{"formula": "tetragonal niobium diboride (NbB₂)", "sg": "I4₁/amd", "xc": "PBEsol with the coupling to phonons", "Sommerfeld coefficient [mJ/(mol K²)]": 3.86, "experiment": "NbB2 (P6/mmm): Sommerfeld coefficient 2.22 mJ/(mol K²) (roughly, below 10 K, by relaxation calorimetry, on a polycrystal)"}